Simulation summary

orthorhombic C4N6 in No. 64, P = 2 GPa; r2SCAN+D3(BJ); cell parameter a 6.061 angstrom; b-axis length 8.448 angstrom; unit-cell edge length c 9.391 angstrom; density ρ 1.825 g/cm3; average distance from each atom to its closest neighbor 1.249 angstrom; d_min(C–first shell) 1.149 angstrom [expt.: C4N6 (Cmce): a = 6.675, b = 9.034, c = 9.428 Å (150 K, diffraction, on the paper's own axes)]
D03 Fe3Si, Fe-site Mo (Mo_Fe) (next to 4 Fe and 4 Si), doped with 4.17% molybdenum; PBEsol; cell parameter a 5.558 angstrom; average of the 8 shortest interatomic distances from the doping site 2.484 angstrom; per-atom volume change ΔV/V0 1.615 %
LiClO4 in Pnma; HSE06; cell parameter a 8.682 angstrom; b-axis length 6.939 angstrom; unit-cell edge length c 4.884 angstrom [expt.: a = 8.657, b = 6.913, c = 4.832 Å (diffraction, on the paper's own axes)]
cubic Ga2Co21B6 in No. 225, Co-site Ni (Ni_Co) (next to 2 B), 1 out of 21; PBEsol; cell parameter a 10.32 angstrom; average of the 2 shortest interatomic distances from the doping site 2.068 angstrom; per-atom volume change ΔV/V0 0.039 %
monoclinic CaB3O3(OH)5·4H2O in No. 14; vdW-DF-cx (remark: it relaxed far from the starting structure); cell parameter a 8.208 angstrom; b-axis length 11.526 angstrom; unit-cell edge length c 10.909 angstrom; β angle 113.16 °
orthorhombic NiSO4 in No. 63; PBE0; cell parameter a 5.153 angstrom; b-axis length 7.897 angstrom; unit-cell edge length c 6.384 angstrom [expt.: a = 5.155, b = 7.842, c = 6.338 Å (diffraction, on the paper's own axes)]
Ni2GaS3 in Cc; r2SCAN; cell parameter a 6.334 angstrom; b-axis length 10.88 angstrom; unit-cell edge length c 6.264 angstrom; density ρ 4.629 g/cm3; average distance from each atom to its closest neighbor 2.198 angstrom; ∠(a, c) of the conventional cell 109.7 °
VMnAs in P4/nmm; r2SCAN; cell parameter a 3.697 angstrom; unit-cell edge length c 6.537 angstrom; density ρ 6.721 g/cm3; average distance from each atom to its closest neighbor 2.558 angstrom [expt.: a = 3.722, c = 6.483 Å (diffraction)]
chalcopyrite CdGeAs2 in No. 122; PBEsol; cell parameter a 5.945 angstrom; unit-cell edge length c 11.302 angstrom [expt.: a = 5.943, c = 11.217 Å (chalcopyrite, 298 K)]
orthorhombic ordered GaAs0.5Sb0.5 in No. 43, I-42d configuration; r2SCAN; cell parameter a 8.352 angstrom; b-axis length 8.358 angstrom; unit-cell edge length c 11.75 angstrom; density ρ 5.444 g/cm3; average distance from each atom to its closest neighbor 2.513 angstrom
tetragonal CuSr2O2Cl2 in No. 139; HSE06; cell parameter a 3.963 angstrom; unit-cell edge length c 15.994 angstrom [expt.: a = 3.975, c = 15.618 Å (diffraction)]
monoclinic ordered In0.125Ga0.375Al0.5As in No. 8, As-site Se (Se_As) (site 5 of 8), 1 out of 24; r2SCAN; cell parameter a 7.050 angstrom; b-axis length 4.069 angstrom; unit-cell edge length c 26.51 angstrom; average of the 4 shortest interatomic distances from the doping site 2.566 angstrom; per-atom volume change ΔV/V0 0.776 %